When PdRaAs<sub>2</sub> (Cmcm) is calculated with linear response in PBEsol, the electron-phonon coupling constant is 0.47.
We ran DFT (PBE) on MgCa<sub>3</sub> (Pm-3m) and found that its E<sub>f</sub> is -0.01 eV atom⁻¹.
We ran PBE+U on NiVO4 (Cmcm) and found that its E<sub>f</sub> is -1.69 eV atom⁻¹.
We ran r2SCANh on RbFrO (F-43m) and found that its magnetic moment is 0.00 Bohr magnetons per atom.
When IrFeLaO<sub>6</sub> (P312) is calculated with r2SCAN+U, the maximum magnetic moment on an individual atom is 3.93 μB, the saturation magnetisation μ_0M_s is 0.00 T and the energy by which FM order is favored over the best competing order is -76 meV per magnetic atom.
We ran r2SCAN+rVV10 on RuAgO<sub>3</sub> (R-3c) and found that its density is 6.82 g/cc, its energy above the lowest-energy combination of other phases is -5 meV per atom and its atomisation energy per atom is 4.51 eV atom⁻¹.
We ran r2SCAN+D4 on SbOBr (antimony oxybromide) (P2<sub>1</sub>/m) and found that its theoretical min. direct gap is 2.12 eV.
We ran DFT (PBEsol) on zinc-blende cadmium selenide (+0.5% biaxial strain parallel to (001)) and found that its density is 5.636 g/cc, its mean nearest-neighbour distance is 2.636 Å, its shortest Se nearest-neighbour distance is 2.636 Å, its longest center-to-vertex distance in the Se coordination polyhedron is 2.636 Å and its strain perpendicular to the (001) plane is -0.733 %. Measurements on unstrained CdSe (zinc blende, F-43m) find a density of 5.66 g/cm³.
When Cu<sub>2</sub>Cs<sub>4</sub>O<sub>3</sub> (Imm2) is calculated with DFT (PBEsol), the volume is 27.2 Å^3/atom.
When B<sub>4</sub>P<sub>4</sub>N<sub>4</sub>Se<sub>3</sub> (Cm) is calculated with r2SCAN with independent particles and HSE06's gap, where absorption reaches 1 per μm (remark: by direct transitions alone, 0.22 eV above the indirect gap), the absorption onset (α = 1 μm⁻¹) is 3.16 eV.
When rutile magnesium fluoride (P4<sub>2</sub>/mnm) (at p = 2 GPa) is calculated with DFT (PBEsol), the electron effective mass is 0.52 m₀.
We ran the Bethe-Salpeter equation (on r2SCAN's bands) on SrAl<sub>4</sub>O<sub>7</sub> (strontium dialuminate) (C2/c) (gap: G0W0) and found that its BSE binding energy of the lowest singlet exciton is 0.718 eV, its splitting between the lowest singlet and the lowest bright exciton is 0.000 meV, its energy spacing from the lowest singlet exciton (S<sub>1</sub>) to the first nondark one is 0.000 meV, its total oscillator strength of the lowest bright exciton is 0.27 per nm³, its oscillator strength of the first bright exciton along its strongest polarization direction is 0.8 per nm³ and its exciton singlet–triplet splitting is 56.6 meV.
We ran DFT (PBEsol) on ordered Al<sub>0.75</sub>In<sub>0.25</sub>Sb (P-43m) and found that its theoretical E<sub>g</sub> is 0.83 eV.
When Rb2MgSiSe4 (C2) is calculated with r2SCAN+rVV10, the magnetic moment is 0.00 Bohr magnetons per atom.
We ran a learned potential, quasi-harmonic to first order, on a structure that the potential relaxed and DFT didn't on IrReSi<sub>2</sub> (P2<sub>1</sub>) and found that its mean linear thermal expansivity at room temperature calculated with a machine-learned force field (MLFF) is 4.6 ppm/K, its mean linear thermal expansion coefficient from 300 to 1000 K predicted by a machine-learning potential is 5.0 ppm/K, its mean Grüneisen constant at room temperature using a machine-learned force field is 1.12 and its MLIP-predicted isochoric thermal pressure coefficient at room temperature is 2.99 MPa/K.
We ran DFT-LDA on a sheet of graphite (C) (P63/mmc) (1 layer) and found that its cleavage energy E<sub>cl</sub> is 0.18 J m-2.
When MgCaH (P4/nmm) is calculated with DFT (PBEsol), the intrinsic (phonon-limited) resistivity along the easy transport direction at room temperature is 15.82 μΩ cm, the ρ<sub>max</sub>/ρ<sub>min</sub> over crystal directions is 2.18, the Ziman resistivity ρ<sub>e</sub>-ph at T = 77 K is 3.44 μΩ cm, the relative temperature coefficient of the electron-phonon resistivity, d(ln ρ)/dT, at room temperature is 0.37 % per K, the τ<sub>Drude</sub>(300 K) is 12.2 fs and the unscreened plasma energy ħω_p calculated with the PBEsol functional is 4.55 eV.
We ran r2SCAN meta-GGA on Li<sub>3</sub>MgO<sub>5</sub>P (Pna2<sub>1</sub>) and found that its theoretical min. direct gap is 5.41 eV.
When (C6H8N2)(I2) (C2/m) is calculated with r2SCAN+D4, the magnetic moment is 0.00 Bohr magnetons per atom.
When a 2D form of AgP<sub>2</sub>BiSe<sub>6</sub> (R-3) (N = 3 layers) is calculated with HSE06@PBE, the theoretical E<sub>g</sub> is 2.11 eV. Experimentally, bulk AgP2BiSe6 (R-3) has a band gap of 1.4 eV (powder, 295 K, diffuse reflectance).
We ran DFT-LDA on Sn<sub>2</sub>CuAu (Pmma) and found that its theoretical E<sub>g</sub> is 0.00 eV.
When guyanaite (chromium oxyhydroxide) (Pmn2<sub>1</sub>) is calculated with r2SCAN meta-GGA, the transport spin polarization for the optimal current direction is 0.0 %, the maximum altermagnetic spin splitting is 0.00 eV, the average altermagnetic spin splitting is 0.000 eV and the energy of the lowest non-altermagnetic order relative to the lowest altermagnetic order is -22.8 meV per magnetic atom.
When SnNi<sub>9</sub> (Cmmm) is calculated with r2SCAN meta-GGA (remark: the magnetic order is undecided), the magnetic moment is 0.47 Bohr magnetons per atom.
We ran r2SCAN+rVV10 on PdTe5Se3 (P3m1) and found that its width of the spectral range with hyperbolic behavior is 0.00 eV, its CIELAB chroma is 1, its color coordinate L* is 86, its CIE a* is 0.00, its b* (yellowness/blueness) is -1 and its integrated solar absorptance A<sub>sol</sub> of an optically flat surface is 33 %.